## lanthanum zirconium oxide pyrochlore, at 6 GPa
vdW-DF-cx results
volume: 13.7 Å³/atom
observed: La2Zr2O7 (Fd-3m) at ambient pressure: volume = 14.35 Å³/atom (diffraction)

## Y₂NiAs (Amm2, #38)
DFT-r2SCAN results
volume: 21.4 Å³/atom

## PdAgCu4Sn2 (Pm), neutral Pd-on-Ag antisite, 32-atom cell, from the pure elements
DFT-r2SCAN results
formation energy: -0.94 eV

## SrZnAsF (P4/nmm, #129), Sr-on-Zn antisite (Sr_Zn), in the growth that favours it most
r2SCAN with HSE06 band edges results
formation energy with Fermi level at valence band top (charge 0): 2.26 eV

## La₄As₂TeSe (P2/m, #10)
r2SCAN+rVV10 results
unscreened plasma energy of free electrons: 3.71 eV
least unscreened plasma energy over polarisations: 3.50 eV
lowest plasmon: 1.41 eV
width of clear window above plasmon: 0.44 eV
sunlight absorbed by an opaque piece: 61 %
daylight through a 10 nm film: 63 %

## Rb₂NaZnF₆ (Fm3̄m, #225)
MS-PBEl results
remark: doubtful: the average over energy may be far from the value at the Fermi level itself, and can even change the other way
density of states within about 0.2 eV of the Fermi level: 0.863 states/eV per atom

## LaTe2 (Pma2)
HSE06+SOC results
undoped carriers of each sign (300 K): 2.5e+19 per cm³
undoped carriers of each sign (600 K): 5.9e+19 per cm³
undoped carriers of each sign (900 K): 1.1e+20 per cm³

## IrSbS₄ (C2/m, #12)
r2SCAN+rVV10 results
mean phonon frequency (Ir): 157 cm-1
mean phonon frequency (Sb): 155 cm-1
mean phonon frequency (S): 285 cm-1

## AgPS (Pnma, #62), conduction electrons
HSE06+SOC results
Seebeck coefficient at 300 K (doping 1e+18 per cm³): -576 μV/K
Seebeck coefficient at 300 K (doping 1e+19 per cm³): -377 μV/K
Seebeck coefficient at 300 K (doping 1e+20 per cm³): -182 μV/K
Seebeck coefficient at 300 K (doping 1e+21 per cm³): -41 μV/K

## Au2CuSn3 (C2/m)
DFT-HSE06 results
calculated band gap: 0.00 eV

## Cr₃Ru₄Zn (R3̄m, #166)
DFT-PBEsol results
density of states within about 0.2 eV of the Fermi level: 1.163 states/eV per atom
spin polarisation near the Fermi level: 75.17 %
largest spin moment on one atom: 1.420 μB

## Pb2AlNbO6 (Fm-3m), +1.2% shear strain between [001] and [110]
DFT-HSE06 results
calculated smallest direct gap: 3.713 eV

## W₂Mn₃Co (R3̄m, #166)
DFT-r2SCAN results
nearest neighbours (Mn–Mn): 2.38 Å
nearest neighbours (Mn–Co): 2.39 Å
nearest neighbours (W–Co): 2.79 Å

## Zr₅TiN₆ (C2/m, #12), (101) surface
the study of adsorption in HSE06+D4 (starting from r2SCAN's structures) results
adsorption energy of S by HSE06+D4: -3.39 eV

## diiron phosphide (P6̄2m, #189)
DFT-HSE06 results
bulk modulus: 111 GPa
observed: bulk modulus = 165 GPa (powder)

## MnZn₂Al (P4/mmm, #123)
DFT-r2SCAN results
magnetisation: 0.63 T
spin polarisation at Fermi level: -22 %

## Y2Au3Si2 (C2/m)
DFT-r2SCAN results
electrons per atom (filled shells, Y 4d): 2.2
band centre from the Fermi level (filled shells, Y 4d): -2.88 eV
electrons per atom (filled shells, Au 5d): 9.6
band centre from the Fermi level (filled shells, Au 5d): -5.50 eV
electrons per atom (filled shells, Si 3p): 3.2
band centre from the Fermi level (filled shells, Si 3p): -3.70 eV

## Ni₂In₃ (0001)/cubic ZnS (110) contact
r2SCAN+rVV10 with HSE06 band edges results
remark: this method failed a lab check: a barrier's change between two metals on one substrate
electron barrier: 1.64 eV
hole barrier: 1.77 eV

## Zn (0001)/AgAlTe₂ (101) junction
r2SCAN+rVV10 results
remark: this method failed a lab check: work of separation
work of separation: 0.61 J/m²

## a-TaAlBaOx (Ta:Al:Ba = 59:25:16)
r2SCAN+rVV10 results
remark: a learned potential made the glass
density: 6.539 g/cm³
Young's modulus: 87.865 GPa
mean coordination of the cations: 5.765
mean bond length: 2.127 Å
formation energy: -3.146 eV/atom

## Al₃N₂Sb (P3m1, #156)
DFT-PBEsol results
lowest optical phonon at the zone centre (negative if imaginary): 35.68 cm⁻¹

## TlCd₂InBr₆ (C2/c, #15)
r2SCAN+rVV10 results
electrons per atom (filled shells, Tl 6s): 2.0
band centre from the valence band top (filled shells, Tl 6s): -3.98 eV
electrons per atom (filled shells, Tl 6p): 0.8
electrons per atom (filled shells, Cd 4d): 10
band centre from the valence band top (filled shells, Cd 4d): -8.24 eV
electrons per atom (filled shells, In 5s): 1.9

## Rb₂SnZn₂Te₄ (C2/m, #12)
HISS results
volume: 34.5 Å³/atom

## K₃Li₂HgF₉ (P3̄m1, #164)
DFT-r2SCAN results
mean spins with what they induce (Hg): 2 μB